Ti-Ni-Al compound TiNi2Al3 [P4/mmm, #123] by r2SCAN => abs. cross section per particle volume (small sphere in water, 400–700 nm) 17 μm²/μm³, abs. cross section per particle volume (small sphere in water, 700–1350 nm) 5.8 μm²/μm³
lithium copper platinum oxide (Li3Cu2PtO6) [C2/m, #12] by r2SCAN => μ_Cu 0.83 μ_B, μ_Pt 0.07 μ_B
monoclinic CaGa2O4 by the study of doping limits (r²SCAN, against HSE06's band edges) => p-type pinning energy relative to the VBM 1.59 eV
C10H18N2O2 [P-1, #2] by r²SCAN + spin-orbit coupling => magnitude of the valence-band spin splitting 0.00 meV, valence-band spin-splitting strength αv 0.00 eV Å, conduction band spin-splitting energy 0.00 meV, CB spin-splitting coefficient α 0.00 eV Å
lithium scandium tantalum oxide (LiSc2TaO6) [R3, #146], biaxial ε∥ = +2.25%, (0001) plane by r2SCAN (remark: without LO-TO splitting) => highest phonon wavenumber at q = 0 (without LO–TO splitting) 730 cm^-1
silver magnesium indium sulfide (AgMg2InS4) [Cm, #8] by r2SCAN => u_rms(In) along a at 298 K 0.119 angstrom, In rms displacement from equilibrium along b, ⟨u_b²⟩^(1/2), at 298 K 0.115 angstrom, √⟨u_c²⟩ of In at 298 K 0.132 angstrom, u_rms(S) along a at 298 K 0.124 angstrom, S rms displacement from equilibrium along b, ⟨u_b²⟩^(1/2), at 298 K 0.126 angstrom, √⟨u_c²⟩ of S at 298 K 0.126 angstrom
BeCd2ZnS4 [R3m] by MGGAC => reciprocal of the direction-averaged inverse hole effective mass 0.589 m_0
GeHfS2Te2 [P-3m1] by r²SCAN+rVV10 => V/N 24 Å³/atom
ZnCo4O8 [C2/m] by r²SCAN+U => principal component of the electric field gradient at the zinc site 2.56 ×10²¹ V/m², (Vxx − Vyy)/Vzz at the Zn site 0.64, magnitude of CQ(Zn) 7.56 MHz, frequency of the uppermost Zn NQR line 2.12 MHz
rubidium bismuth sulfide (RbBiS2) [R-3m, #166] by HSE06 => calculated energy band gap 2.1 eV; vs measured: band gap 1.36 eV (300 K, thermal gap)
PbCrO(BO3) [Pnma, #62], (001) surface, outermost layer Pb, subsurface B, 2 O and O by r²SCAN+U => local magnetic moment of the topmost Cr atoms 2.40 μ_B
lepidocrocite (FeO2H) [Cmcm, #63] by r²SCAN+U => bulk modulus K 168 GPa; vs measured: FeO2H (goethite, Pnma): bulk modulus 129 GPa (powder, 298 K, synchrotron XRD)
BaMg2P2 [P-3m1], self-trapped hole by r²SCAN+rVV10 (remark: no self-trapped carrier was found) => self-trapping energy 0.00 eV
P-31m Li2ZrF6(10-10) on P213 RuSi(100) by r²SCAN+rVV10 => W_sep 0.588 J/m², minimum atom–atom distance between film and substrate 2.32 angstrom, interface dipole potential step ΔV -0.950 eV
La-Ir-Ga compound La3Ir2Ga4 [C2/m, #12] by r2SCAN => average QTAIM atomic volume of La 21.8 Å³, average QTAIM atomic volume of Ir 27.7 Å³, average QTAIM atomic volume of Ga 20.6 Å³
lithium thorium fluoride (LiThF5) [I41/a, #88] by r2SCAN => V/N 13 Å³/atom